DFT results

TiWN in I41md, No. 109 / DFT-r2SCAN / volume: 12 Å³ per atom
O3-type sodium chromite / DFT-HSE06 / calculated least direct gap: 4.94 eV / density: 4.38 g/cm³
CsRbSn4Cl5Br5 in P1, No. 1 / DFT-PBEsol / bulk modulus: 18 GPa
Hf3Ti2Pt3C in Cmcm, No. 63 / DFT-r2SCAN / density: 13.65 g/cm³ / energy above competing phases: 102 meV/atom / cohesive energy: 6.88 eV/atom / states at Fermi level: 0.73 per eV per atom
TlOCl in Pmmn / DFT-r2SCAN / exfoliation energy: 3.2 meV/Å² / depth of a free layer's lowest empty level below the vacuum's: 6.43 eV
B2 CoGa in Pm-3m, No. 221 / PET-OMat-S (machine-learned potential) / volume: 12 Å³ per atom; vs lab value: volume = 11.98 Å³/atom (diffraction)
BiSbS3 in Cm, No. 8, two-dimensional (2D) nanosheet, 2-layer stack / PBE+D3(BJ) / cleavage energy: 0.3 J/m²
Sc2Ta3C5 in R-3m, No. 166 / DFT-PBE / magnetic moment: 0.0 μB per atom